First-principles data

Q: What does DFT (r2SCAN) give for HfZrAsP (P63mc)?
A: The Hf 5d partial density of states at the Fermi level per eV per Hf atom is 0.39, the Zr 4d partial density of states at the Fermi level per eV per Zr atom is 0.49, the As 4s partial density of states at the Fermi level per eV per As atom is 0.005, the As 4p partial density of states at the Fermi level per eV per As atom is 0.041 and the P 3p partial density of states at the Fermi level per eV per P atom is 0.030.

Task: estimate the r2SCAN+rVV10 result for Tl2PdBr3Cl (Amm2).
Answer: electron effective mass for density of states calculations 0.91 m_0, NC (300 K) 2.2e+19 per cm³, energy offset of the second conduction band from the first 2.84 eV, mh* 0.54 m_0, hole density-of-states effective mass 0.53 m_0 and effective density of states for holes at T = 300 K 9.6e+18 per cm³

Q: What does HSE06 + SOC give for n-type carriers in magnesium zinc tin oxide MgZnSnO4 (Imma)?
A: The thermoelectric power at 600 K and a carrier density of 1e+18 cm⁻³ is -424 μV K⁻¹, the thermoelectric power at 600 K and a carrier density of 1e+19 cm⁻³ is -232 μV K⁻¹ and the thermoelectric power at 600 K and a carrier density of 1e+20 cm⁻³ is -81 μV K⁻¹.

Q: What does DFT (r2SCAN) give for the ruthenium oxide Ru2O5 (C2/m) (remark: With all its spins parallel, the crystal lies 106 meV per spin above this order in r2SCAN, which is far less than in the model. So its spins don't follow the model, and none of these values can be relied on)?
A: The θCW is -1020 K.

Task: estimate the HSE06 + SOC result for the lead palladium oxide PbPdO2 (Imma).
Answer: intrinsic S at T = 600 K (DOS scattering model) 716 μV K⁻¹ and intrinsic S at T = 900 K (DOS scattering model) 495 μV K⁻¹

Q: What does DFT (r2SCAN) give for Ag3In(IO3)6 (P-1)?
A: The theoretical smallest same-k valence-to-conduction gap with SOC is 2.48 eV.

Task: estimate the DFT (r2SCAN) result for intermetallic ZrAl7 (Fm-3m).
Answer: unscreened plasma energy of the conduction electrons 6.61 eV, lowest plasmon frequency 16.17 eV, −ε1/ε2 at 633 nm 1.2, αs (opaque sample) 22 %, VLT (10 nm film) 20 % and mean imaginary part of the interband dielectric function from 800 to 2500 nm 71

Task: estimate the DFT (r2SCAN) result for the strontium rhodium boride SrRh2B2 (Fddd).
Answer: average volume per atom 15.1 A^3/atom
When it is measured, the volume is 15.02 Å³/atom (diffraction).

Q: What does rev-vdW-DF2 give for Ti3Br5Cl (Cm) (remark: doubtful: it relaxed to a cell whose proportions differ from the given one's by over 8%)?
A: The conduction-band effective mass is 1.34 m_0.

Task: estimate the DFT (r2SCAN) result for the yttrium iron arsenide YFe2As2 (I4/mmm).
Answer: net magnetic moment μ 0.00 μ_B/atom

Task: estimate the HSE06+D3(BJ) result for SO2 (P2_12_12_1) (P = 8 GPa).
Answer: wavenumber of the lowest-lying optical phonon at the Brillouin zone centre (negative if imaginary) 96.65 cm-1

Q: What does hybrid DFT (HSE06) give for KCuThS3 (Cmcm)?
A: The theoretical Eg (direct) is 3.03 eV and the bandgap calculated with spin–orbit coupling (SOC) is 2.98 eV.
When it is measured, the optical gap is 2.95 eV (at an unstated temperature, by optical spectroscopy).